First-principles data

According to AM05, an In-on-Zn substitution in hexagonal ZnYGe in P6_3/mmc, hexagonal (25% In doping) has an electronic density of states near the Fermi level (within about 0.4 eV) of 0.322 states/eV per atom. According to r2SCAN, a F-on-N substitution in orthorhombic Zr4BN2 in Cmcm, orthorhombic (site fraction 1/12) has an electronic density of states near the Fermi level (within about 0.4 eV) of 0.378 states/eV per atom. At the r2SCAN level, an As-on-Bi substitution in trigonal Bi2CuZr6 in P31m, trigonal (site fraction 1/6) shows an electronic density of states near the Fermi level (within about 0.4 eV) of 0.756 states/eV per atom. According to PBEsol, Nb10LiGa7 in Cm (far pair) has an electronic density of states near the Fermi level (within about 0.4 eV) of 0.546 states/eV per atom. At the MS-PBEl level, triclinic Zr4YO9 in P1, triclinic shows an electronic density of states near the Fermi level (within about 0.4 eV) of 0.291 states/eV per atom. According to vdW-DF, tetragonal ZnPdLa2As2O2 in P-4m2, tetragonal has an electronic density of states near the Fermi level (within about 0.4 eV) of 0.395 states/eV per atom. At the HSE06 level, a neutral Rh-on-Ca antisite in Ca2Rh3AlSi4 in P-4m2 (30-atom cell) shows an electronic density of states near the Fermi level (within about 0.4 eV) of 0.361 states/eV per atom. At the LDA level, trigonal SnIn in P-3m1, trigonal (superlattice with a 2 + 2 repeat) shows an electronic density of states near the Fermi level (within about 0.4 eV) of 0.500 states/eV per atom. According to PBEsol, orthorhombic Al6Mn5 in Immm, orthorhombic has an electronic density of states near the Fermi level (within about 0.4 eV) of 0.737 states/eV per atom, a spin polarisation of the electronic states near the Fermi level of -42.44 %, a polycrystalline shear modulus in the Voigt-Reuss-Hill approximation of 52.50 GPa, a Hill Young's modulus E_H of 138.4 GPa, a largest atomic spin magnetic moment of 2.308 Bohr magnetons and a ν_H of 0.318. According to rVV10, trigonal Sn2VTiS8 in P-3m1, trigonal has an electronic density of states near the Fermi level (within about 0.4 eV) of 0.315 states/eV per atom, a spin polarisation of the electronic states near the Fermi level of 60.85 % and a largest atomic spin magnetic moment of 1.146 Bohr magnetons. According to r²SCAN+SOC, Ti6IrSb in Pm-3 has an electronic density of states near the Fermi level (within about 0.4 eV) of 1.129 states/eV per atom and an alloy formation enthalpy from the Pm-3n parent compounds Ti3Ir and Ti3Sb of 1.674 meV/atom. At the r²SCAN+rVV10 level, a Pd-on-Pt substitution in cubic Pt4LaCa in F-43m, cubic (site fraction 1/16) shows an electronic density of states near the Fermi level (within about 0.4 eV) of 0.556 states/eV per atom. At the HSE12 level, orthorhombic Zr4Ti3HfN2 in Fmmm, orthorhombic shows an electronic density of states near the Fermi level (within about 0.4 eV) of 0.605 states/eV per atom and an alloy formation enthalpy from the P4/mmm parent compounds Hf2Zr2N and Ti2Zr2N of 7.218 meV/atom. As measured, Ga4Mn (Im-3m) has an ordered moment of 0.8 μB (for Mn, at 1.5 K, by neutron powder diffraction, on a polycrystal). According to r2SCAN, cubic Ga4Mn in Im-3m, cubic (at 4 GPa) has an electronic density of states near the Fermi level (within about 0.4 eV) of 0.238 states/eV per atom, a Γ-point frequency of the computational cell's topmost phonon branch of 364.4 1/cm and a largest atomic spin magnetic moment of 1.786 Bohr magnetons. According to PBEsol, neutral interstitial N in monoclinic Sc5Y3N8 in Cm, monoclinic (supercell of 32 atoms) has an electronic density of states near the Fermi level (within about 0.4 eV) of 0.109 states/eV per atom. At the PBEsol level, rhombohedral TaTi7C4 in R3m, rhombohedral shows an electronic density of states near the Fermi level (within about 0.4 eV) of 0.569 states/eV per atom. At the LAK level, trigonal Cu4Pd6ZnMg in P-3m1, trigonal (superlattice with a 1 + 1 repeat) shows an electronic density of states near the Fermi level (within about 0.4 eV) of 0.215 states/eV per atom. At the MS1 level, monoclinic C2H6Cu in P2_1/c, monoclinic shows an electronic density of states near the Fermi level (within about 0.4 eV) of 0.086 states/eV per atom. According to HSE12s, an As-on-Si substitution in trigonal Fe2Si in P-3m1, trigonal (site fraction 1/12) has an electronic density of states near the Fermi level (within about 0.4 eV) of 0.309 states/eV per atom, a spin polarisation of the electronic states near the Fermi level of -45.11 %, a total magnetization of the cell of 59.58 Bohr magnetons and a largest atomic spin magnetic moment of 3.151 Bohr magnetons. At the r²SCAN+SOC level, Si substituting for Al (site 1 of 2) in W3Mo3Al2 in Pmm2 (1 in 8) shows an electronic density of states near the Fermi level (within about 0.4 eV) of 0.419 states/eV per atom. According to MS2, cubic GaPd in Pm-3m, cubic has an electronic density of states near the Fermi level (within about 0.4 eV) of 0.351 states/eV per atom. According to r²SCAN+SOC, trigonal Pt5S2Se3Te5 in P3m1, trigonal has an electronic density of states near the Fermi level (within about 0.4 eV) of 0.299 states/eV per atom. At the r²SCAN+rVV10 level, hexagonal NbW2TiSe8 in P-6m2, hexagonal shows an electronic density of states near the Fermi level (within about 0.4 eV) of 0.331 states/eV per atom. At the HSE06 level, tetragonal IrCo7Ti8 in I4/mmm, tetragonal shows an electronic density of states near the Fermi level (within about 0.4 eV) of 0.394 states/eV per atom, a spin polarisation of the electronic states near the Fermi level of 59.64 % and a largest atomic spin magnetic moment of 1.782 Bohr magnetons.